Computed values

In the lab, CaTiO3 (Pnma) shows a bulk modulus of 180.6 GPa (X-ray diffraction in a diamond-anvil cell).
Q: What does r²SCAN give for calcium titanate (Imma)?
A: The bulk modulus B0 is 192 GPa.

Task: estimate the r²SCAN result for Zn2Co3Y (P6/mmm).
Answer: bulk modulus B0 127 GPa